Calculated properties

RbNa2CuS2 (I4/mmm) / DFT-r2SCAN / effective mass of electrons: 0.39 mₑ
HfSiC₂ (Cm) / DFT-PBEsol / lowest optical phonon frequency at Γ (imaginary shown as negative): 64.14 cm⁻¹
cubic perovskite MgCsCl₃ (Pm-3m) / BLYP / lowest optical phonon frequency at Γ (imaginary shown as negative): 72.45 cm⁻¹ / average high-frequency dielectric constant: 2.865 / n_∞ (orientational average): 1.692 / optical birefringence (extraordinary minus ordinary): 0.000
Sr3Ca3Pt3Ag2Au (C2), +1.2% biaxial strain in the (100) plane / DFT-r2SCAN / lowest optical phonon frequency at Γ (imaginary shown as negative): 51.20 cm⁻¹
FeS₂I (C2/m) / GAM / calculated energy gap: 0.00 eV
YMgInS4 (Imma), interstitial H, in the growth that favours it most / r2SCAN with HSE06 band edges / formation energy (charge +1, Fermi level at VBM): -0.42 eV / formation energy (charge 0, Fermi level at VBM): 1.28 eV
B11 TiAg (P4/nmm) / SCAN / heat of formation: -0.08 eV per atom; vs lab value: formation enthalpy = -3.199 kJ/mol (powder, direct synthesis calorimetry)
PdHgCs₂Cl₆ (I4/mmm), n-type carriers / HSE06+SOC / thermopower S with 1e+18 carriers/cm³ at 300 K: -559 uV/K / thermopower S with 1e+19 carriers/cm³ at 300 K: -362 uV/K / thermopower S with 1e+20 carriers/cm³ at 300 K: -175 uV/K / thermopower S with 1e+21 carriers/cm³ at 300 K: -52 uV/K
Hg₅S₂Te₃ (Imm2) / DFT-PBEsol / heat of formation: -0.15 eV per atom
AgInTeS4 (Imma) / HSE06+SOC / S_a (undoped, 600 K): -539 uV/K / S_a (undoped, 900 K): -332 uV/K / undoped b-axis Seebeck coefficient at 600 K: -680 uV/K / undoped b-axis Seebeck coefficient at 900 K: -493 uV/K / undoped thermopower at 600 K with ∇T along c: -647 uV/K / undoped thermopower at 900 K with ∇T along c: -369 uV/K
BiMn₂Na₃O₆ (C2) / DFT-HSE06 / ρ: 5.432 g/cm³ / average nearest-neighbor distance: 2.066 Å / lattice constant a: 5.820 Å / length of lattice vector b: 9.298 Å / c-axis lattice parameter: 5.883 Å / conventional unit cell angle β: 111.7 degrees
CuC4N10H10Br2 (P-1) / r2SCAN+rVV10 / hole effective mass at 2° from [1−10]: 3.9 mₑ / effective mass of holes at 3° to the c-axis: 26 mₑ
tetragonal HgO / DFT-r2SCAN / ε_2 at 0.5 eV excluding the intraband (Drude) term: 0.38 / ε_2 at 0.75 eV excluding the intraband (Drude) term: 0.10 / ε_2 at 1 eV excluding the intraband (Drude) term: 0.04 / ε_2 at 1.25 eV excluding the intraband (Drude) term: 0.06 / ε_2 at 1.5 eV excluding the intraband (Drude) term: 2.7 / ε_2 at 2 eV excluding the intraband (Drude) term: 6.0
NiSr₂Ge (R3m), (11-20) slab, 4.2 Å thick layer / HSEsol / work function Φ: 2.86 eV
Tl3Tb2HoSe6 (C2/m) / r2SCAN+rVV10 / hole effective mass m_h* normal to the (001) plane: 0.16 mₑ / b-axis hole effective mass: 0.44 mₑ / m*_h,a: 0.44 mₑ
CaLi₂Br₄ (C2/m) / r2SCAN+rVV10 / ΔE_hull: 21 meV per atom / atomization energy per atom: 3.58 eV per atom / ρ: 3.21 g/cm³
Li2ZnSnSe4 (Pc) / vdW-DF3-opt2 / heat of formation: -0.80 eV per atom
Al₄CO₄ (Cmc2₁), Li_Al (site 2 of 3), site fraction 1/24 / DFT-r2SCAN / calculated largest energy gap near the Fermi level: 3.777 eV / calculated E_LUMO − E_HOMO: 0.403 eV
Ni₃Mn (C2/m) / DFT-r2SCAN / manganese 3d density of states at the Fermi energy per eV per manganese atom: 0.24 / nickel 3d density of states at the Fermi energy per eV per nickel atom: 0.80
AgBiS2 (P-4m2), on the lattice of AgInS2 / CAM-B3LYP / calculated energy gap: 3.15 eV; vs lab value: unstrained AgBiS2 (phase not stated): band gap = 0.9 eV (reflectivity)
GaZn₂Nb (P4/mmm) / DFT-r2SCAN / magnetization M: 0.00 Bohr magnetons per atom
Pt₂TlSe₃ (P-3m1) / r2SCAN+rVV10 / ρ: 10.00 g/cm³ / formation energy with respect to competing phases: -64 meV per atom / atomization energy per atom: 4.28 eV per atom
TlPmGeCl6 (P-31c) / r2SCAN+rVV10 / heat of formation: -1.75 eV per atom
double perovskite ScNaCs₂F₆ / DFT-r2SCAN (remark: The zero-point shift is larger than 1.5 eV, far beyond any that we have tested, so it's doubtful) / dE_g/dT at 300 K: -2.86 meV/K / energy gap shift due to zero-point motion: -1571 meV / total bandgap shift (zero-point + thermal) at 300 K: -2048 meV / temperature-induced bandgap shift from 0 K to 300 K: -477 meV / isotropic average of the electronic dielectric tensor: 2.30
GaHf₂Ti (P4/mmm) / DFT-PBEsol / volume per atom: 18.1 A^3/atom
trigonal TiTe₂(0001) on mullite-type Bi₂Al₄O₉(010) / r2SCAN+rVV10 with HSE06 band edges (remark: this method failed a lab check: a barrier's change between two metals on one substrate) / E_c − E_F at the interface: 2.32 eV / E_F − E_v at the interface: 1.54 eV
Hf₃MgN₄ (I4/mmm), uniaxial [001] strain of +2.25% / mBEEF / calculated energy gap: 0.00 eV
Tl₂CaBr₄ (C2/m) / DFT (LDA) (remark: doubtful: it relaxed to a cell whose proportions differ from the given one's by over 8%) / heat of formation: -1.63 eV per atom
Zn₂Au₄Zr₃ (C2/m) / DFT-r2SCAN / ρλ along the worst axis: 26.9 ×10⁻¹⁶ Ω m² / current spin polarization: 1 %
Cd₂Sr₃P₄ (C2/m), Ge_P (8-fold site), site fraction 1/16 / HSEsol (remark: doubtful) / net spin magnetization integrated over the cell: 0.500 μB / largest local spin magnetic moment μ_spin: 0.052 μB
Pd5B2 on diamond(110) / DFT-r2SCAN / interface energy E_int: 4.30 J m-2
KNpS2 (R-3m) / DFT-HSE06 / calculated energy gap: 1.36 eV